Within HSE06, KSn2Br5 (space group I4/mcm, #140) (carriers: holes) is found to have a least vertical distance from the holes' band to the next, near its edge, in HSE06 of 0.06 eV.
Within r²SCAN+rVV10, RbK3ZnSb2 (space group P63/mmc, #194) is found to have a distance to the next valence band of 0.00 eV.
Ag2MgSiTe4 (space group I-42m) was studied in r²SCAN+rVV10, where its shear modulus equals 14 GPa and its Young's modulus equals 37 GPa.
Ba4Sc3UO12 (space group Im-3m, #229) was studied in r2SCAN, where its field gradient Vzz (Ba) equals 6.11 ×10²¹ V/m², its field gradient's asymmetry (Ba) equals 0.00, its quadrupole coupling size (Ba) equals 34.9 MHz, its highest NQR line (Ba) equals 17.4 MHz, its field gradient Vzz (Sc) equals 3.92 ×10²¹ V/m² and its field gradient's asymmetry (Sc) equals 0.00.
Zr3InN (space group Pmmm, #47) was studied in LDA (remark: doubtful: it includes the strain energy of another functional's geometry), where its formation energy equals -1.1 eV per atom.
SO2 (space group Aea2, #41) was studied in LDA, where its lowest optical phonon at the zone centre (negative if imaginary) equals 74.29 cm⁻¹.
Within r2SCAN, EuPtH6 (space group R-3m, #166) is found to have a computed whole band gap of the insulating spin of 2.97 eV.
C13H7Cl3O2 (space group P-1) was studied in r²SCAN+rVV10, where its volume equals 12 Å³ per atom.
Within r2SCAN, LaPd4As3 (space group P4/mmm, #123) is found to have a shear modulus of 31.7 GPa, a Young's modulus of 87.4 GPa, a Poisson ratio of 0.38, a density of 8.82 g/cm³, a hydrostatic bulk modulus of 120 GPa and a universal anisotropy index of 0.40.
Sc2InS (space group R-3m, #166) was studied in r²SCAN with the coupling to phonons, where its Sommerfeld coefficient γ in r2SCAN, with any correction for spin-orbit coupling equals 6.10 mJ/(mol K²).
MoO(PO4) (space group Pnma) was studied in r²SCAN+U, where its gap slope with pressure equals -21.3 meV/GPa, its computed gap slope with log volume equals 1.07 eV, its computed least direct gap slope with log volume equals 2.10 eV, its log moment slope with log volume equals -0.02 and its hydrostatic bulk modulus equals 49.9 GPa.
TiTe3Se (space group Ama2) (on the lattice of HfTe3Se) was studied in MS2, where its density of states within about 0.2 eV of the Fermi level equals 0.225 states/eV per atom.
Within HSE06, CeNbO4Cl (space group C2/m, #12) is found to have a computed least direct gap of 2.78 eV, a computed band gap with spin-orbit coupling of 2.64 eV and a computed least direct gap with spin-orbit coupling of 2.70 eV.
Within r²SCAN + SOC, Hf3Zr3VBi2 (space group P-62m) is found to have an orbital moments (spins along [210], V) of -0.037 μB and an orbital moments (spins along c, V) of -0.035 μB.
Within r²SCAN+rVV10, La2SnSe5 (space group Pbam, #55) is found to have an interband ε2 (0.5 eV) of 4.5, an interband ε2 (0.75 eV) of 5.8, an interband ε2 (1 eV) of 7.8, an interband ε2 (1.25 eV) of 5.0, an interband ε2 (1.5 eV) of 4.4 and an interband ε2 (2 eV) of 5.8.
MgFePd6 (space group P4/mmm) (+2% biaxial strain in the (001) plane) was studied in PBEsol, where its lattice constant a equals 3.943 Å, its lattice constant c equals 7.491 Å, its density equals 10.25 g/cm³, its mean distance to the nearest neighbour equals 2.697 Å, its shortest distance from Pd to its first shell of neighbours equals 2.674 Å and its longest distance from Pd to its first shell of neighbours equals 2.788 Å.
In experiments on ZnGeAs2 (I-42d), the highest zone-centre phonon is 276 cm⁻¹ (room-temperature micro-Raman). Within r2SCAN, chalcopyrite ZnGeAs2 (remark: without LO-TO splitting) is found to have a highest zone-center phonon of 272 cm⁻¹.
a Be/N-terminated diamond (001) Schottky junction was studied in r²SCAN with HSE06 band edges (remark: this method failed its lab check), where its electron barrier equals 2.89 eV and its hole barrier equals 2.41 eV.
Within r2SCAN, YCu3O6 (space group C2/m) is found to have a formation energy of -1.4 eV per atom.
Within PBEsol, Y2ScInN4 (space group Cmmm, #65) (at 5 GPa) is found to have a volume of 13 Å³ per atom.
Sr2LaTaO6 (space group R-3) was studied in MACE-MPA-0 (machine-learned potential), where its volume equals 16 Å³ per atom.
TiVMn2As4 (space group P2/m, #10) was studied in r2SCAN, where its elastic constant (C11) equals 139 GPa, its elastic constant (C12) equals 61.5 GPa, its elastic constant (C13) equals 53.8 GPa, its elastic constant (C22) equals 154 GPa, its elastic constant (C23) equals 60.4 GPa and its elastic constant (C33) equals 134 GPa.
Li(NH3)BH4 (space group Pnma, #62) was studied in r²SCAN+rVV10, where its formation energy equals -0.4 eV per atom.
Within PBEsol, HgZn3S3Se (space group R3m, #160) is found to have an electron effective mass of 0.10 electron masses.
A (11-20) surface slab of BaNiF6 (around 11 angstroms thick, outermost fluorine swapped out for chlorine) was studied in PBEsol, where its computed band gap equals 0.0 eV.
Fe3Pd4 (space group I4/mmm, #139) was studied in r2SCAN, where its magnetic moment equals 1.6 μB per atom.
Within r2SCAN, LaAg2Al3 (space group P6/mmm, #191) (remark: metallic, and in good metals electrons carry most of the heat) is found to have an electronic thermal conductivity by Wiedemann Franz at 300 K of 42 W/(m K), a bulk over shear modulus of 1.72, a longitudinal sound speed of 5.12 km/s, a transverse sound speed of 2.93 km/s, a mean sound speed of 3.26 km/s, a Debye temperature of 358 K and a minimum lattice thermal conductivity of 0.83 W/(m K).
Rb2NaIrO6 (space group Fm-3m, #225) was studied in r2SCAN, where its highest NQR line (O) equals 0.698 MHz.
AgPSe3 (space group C2/m, #12) was studied in r²SCAN+rVV10, where its electron effective mass equals 0.76 electron masses.
Cr_Mo in CeMo6S8 (space group R-3, #148) (site fraction 1/12) was studied in HSE06 (remark: doubtful: it includes the strain energy of another functional's geometry), where its substitution energy equals 1.3 eV.
N on O's site next to Zn on Al's site in alpha-Al2O3 (space group R-3c) was studied in r2SCAN, where its lowest energy found relative to the nearest pair (charge -2, 3.22 Å apart) equals -0.26 eV, its lowest energy found relative to the nearest pair (charge -2, 3.43 Å apart) equals -0.35 eV, its lowest energy found relative to the nearest pair (charge -2, 3.56 Å apart) equals -0.26 eV, its lowest energy found relative to the nearest pair (charge -2, 3.86 Å apart) equals -0.16 eV, its lowest energy found relative to the nearest pair (charge -2, 4.16 Å apart) equals -0.16 eV and its lowest energy found relative to the nearest pair (charge -2, 4.33 Å apart) equals -0.25 eV.
Sc4MgCu2Au (space group R-3m, #166) was studied in r2SCAN, where its resistivity times mean free path along worst axis equals 15.6 ×10⁻¹⁶ Ω m².